compound  symmetry  case  functional  result  measured
Ti8NiSb2  C2/m  -  DFT (r2SCAN)  volume per atom 17.0 Å³ per atom  -
NbOI2Br  C2  -  r2SCAN+rVV10 shifted to the HSE06 gap  refractive index for 589 nm light polarised parallel to the b-axis 2.96; n at 589 nm along the indicatrix axis 48° from the crystallographic c axis 3.20; n(589 nm) at 19° from the a axis 3.75  -
La2CuAuAl6  P4mm  -  DFT (r2SCAN)  density of states at the Fermi level 0.25 per eV per atom  -
hexagonal B3 Ru7  P6<sub>3</sub>mc  -  DFT (r2SCAN)  electron-phonon coupling strength 0.95; partial λ of the lowest three phonon branches relative to λ<sub>tot</sub> 11 %; superconducting transition temperature 12 K; superconducting Tc from anisotropic theory 12 K; McMillan superconducting critical temperature 12 K; Tc (Allen-Dynes) 13 K  electron–phonon coupling constant = 0.48 (hexagonal B3 Ru7, ceramic, by McMillan's formula, specific heat and Tc), superconducting temperature = 2.58 K
rhombohedral Br1 H1 Pa1 Te1  R3m  -  hybrid DFT (HSE06)  highest Pa on-site moment magnitude within atom-centered spheres 0.78 μB  -
orthorhombic Pd1 Te1 Y2  Cmcm  -  r2SCAN+rVV10  elastic tensor component C<sub>44</sub> 37.2 GPa; elastic tensor component C<sub>55</sub> 57.6 GPa; elastic tensor component C<sub>66</sub> 25.5 GPa  -
monoclinic Li1 O2 Tl3  C2/m  -  r2SCAN+rVV10  hole effective mass at 16 degrees from the crystallographic a direction 0.84 m_0; m<sub>h</sub> at 16° to the (001) plane normal 1.7 m_0; hole effective mass along [010] 1.9 m_0  -
In4AlP4Sb  R3m  +0.5% uniaxial strain along [0001]  DFT-PBEsol  total energy per atom referenced to zero strain 0.203 meV atom⁻¹; uniaxial stress (tension positive) 0.514 GPa  -